With r²SCAN+rVV10, we obtain for Rb3ThPu2S6 in C2/m a spontaneous magnetization of 0.37 T and a P(EF) of 100 %.

Calculations on BaSe2F10 in C2/c with r²SCAN+rVV10 and r²SCAN yield an αe of 7.60, a hole polaron coupling constant (Froehlich alpha) of 10.6 and an average LO phonon energy of 46 meV.

With r2SCAN, we obtain for ScTaFeCo in F-43m a Co 3d orbital occupancy per atom of 7.8 and an occupied Co 3d band centre relative to EF of -2.28 eV.

With r²SCAN+D3(BJ), we obtain for a sheet of InSb2Se (two layers, turned 180°, Sb over Se) a near-Fermi-level density of states (DOS, window half-width ≈ 0.2 eV) of 0.402 states/eV per atom.

With r2SCAN, we obtain for Co2SbTe3 in Pm a Fermi-level density of states of 0.31 per eV per atom.

With v2-sregTM, we obtain for Ru2NiGa2 in I4mm (constrained to the Ru2NiAl2 lattice) a near-Fermi-level density of states (DOS, window half-width ≈ 0.2 eV) of 1.193 states/eV per atom.

With r2SCAN, we obtain for Cu3NiSe4 in I-42m a Cu 3d orbital occupancy per atom of 9.6, an occupied Cu 3d band centre relative to EF of -2.58 eV, a Ni 3d orbital occupancy per atom of 8.6, an occupied Ni 3d band centre relative to EF of -2.42 eV, a Se 4p orbital occupancy per atom of 4.7 and an occupied Se 4p band centre relative to EF of -3.40 eV.

Calculations on Ba3Se2S in Immm (at 600 K) with r²SCAN+rVV10 yield a phonon thermal conductivity (κph) of 2.5 W/m-K, a phonon thermal conductivity of the isotopically pure crystal of 2.5 W/m-K, a phonon thermal conductivity for a grain size of 100 nm of 1.9 W/m-K, a phonon thermal diffusivity of 2.1 mm²/s, a constant-volume volumetric heat capacity ρc_v of 1.18 MJ/(m³ K) and a heat-capacity-weighted mean anharmonic linewidth relative to frequency (%) of 4.0.

Calculations on Cu2CdSiSe2S2 in Fmm2 with r2SCAN (remark: signs depend on the cell's orientation) yield a purely electronic Pockels coefficient r42 of -1.95 pm/V, a purely electronic Pockels coefficient r23 of -1.91 pm/V, a purely electronic Pockels coefficient r51 of 0.07 pm/V, a purely electronic Pockels coefficient r33 of -1.32 pm/V and a purely electronic Pockels coefficient r13 of 0.07 pm/V.

With r²SCAN+rVV10, we obtain for Cu(HSeO3)2·2H2O in P2_1/c a K/μ of 1.78, a longitudinal wave speed cL of 4.03 km/s, a shear sound velocity of 2.28 km/s, a Debye sound velocity vD of 2.54 km/s, a θD of 350 K and a κL,min of 1.0 W/m-K.

Calculations on TlGeVBr6 in P312 with r²SCAN+U+rVV10 yield a ΘCW of 31 K.

Calculations on kagome-staircase Ni3V2O8 with r²SCAN+U yield an average on-site harmonic force constant for nickel of 193 N/m, an average on-site harmonic force constant for vanadium of 730 N/m and an average on-site harmonic force constant for oxygen of 240 N/m.

Calculations on AlSiO3 in P-31m with TASK yield an electron band mass of 1.28 m0.

Calculations on zincblende MgS with r²SCAN+rVV10 yield a cell volume per atom of 22.5 Å³ per atom. Experimentally, MgS (Fm-3m) has a volume of 17.61 Å³/atom (diffraction).

Calculations on Nb2FeCoIr2Zn2 in P-4m2 with r2SCAN yield a DOS(EF) (with SOC) of 0.51 per eV per atom and an atomization energy per atom with SOC of 5.05 eV atom⁻¹.

Calculations on a N(O) center in a-Zn–Sn–O (20 at.% Zn, 20 at.% Sn and 60 at.% O) (site average) with HSE06 (remark: this method failed its lab check; a learned potential made the glass) yield a (+/0) donor level above the valence band of 1.60 eV, a (+/0) donor level below the conduction band of 0.91 eV, a (0/−) acceptor level above the valence band of 1.76 eV, a (0/−) acceptor level below the conduction band of 0.74 eV, a (+/−) transition level above the valence band of 1.68 eV and a (+/−) transition level below the conduction band of 0.82 eV.

With r2SCAN, we obtain for Cr2Fe in Fmmm a cell volume per atom of 12.9 Å³ per atom.

Calculations on Ba2La2Ge4O13 in C2/c with r²SCAN with spin–orbit coupling yield an energy separation of the spin-split valence bands of 0.00 meV, a valence-band spin-splitting strength αv of 0.00 eV Å, a spin splitting of the conduction band of 0.00 meV and a k-linear conduction-band spin-splitting coefficient of 0.00 eV Å.

Calculations on a F(O) center in NASICON-type BaZr4(PO4)6 (18f site at (0.07, 0.22, 0.7)) with r²SCAN with HSE06 band edges yield a FWHM at 300 K of the luminescence from hole capture by a centre of charge -1 of 0.94 eV.

Calculations on ZrNbSi2Sb2 in P4mm with r2SCAN yield a mass per unit volume of 6.941 g cm⁻³, a mean distance to the closest neighbouring atom of 2.756 Å, an a-axis lattice constant of 3.696 Å, a lattice parameter c of 8.473 Å and an average distance from the Si site to its 8 nearest neighbors of 2.685 Å.

With HSE06, we obtain for RbAuNpTe3 in Cmcm a calculated band gap of 1.04 eV.

Calculations on the (010) surface of Ba2ThAg2Se5 in C2/m (4.3 Å film) with HSE06 yield a calculated lowest direct bandgap of 2.808 eV.

With r2SCAN, we obtain for CrFePd4 in P4/mmm a plasma frequency ωp of 3.22 eV, a root-mean-square Fermi velocity of 2.74 ×10⁵ m/s, an electrical resistivity times electron MFP of 15.2 ×10⁻¹⁶ Ω m², an ωp,min of 1.98 eV, a maximum plasma frequency of 3.69 eV and a ρλ product along the best axis of 11.8 ×10⁻¹⁶ Ω m².

Calculations on C9H14CuF3O3S in P-1 with r²SCAN+rVV10 yield a K/μ of 2.25, a longitudinal wave speed cL of 3.39 km/s, a shear sound velocity of 1.79 km/s, a Debye sound velocity vD of 2.00 km/s, a θD of 283 K and a κL,min of 0.88 W/m-K.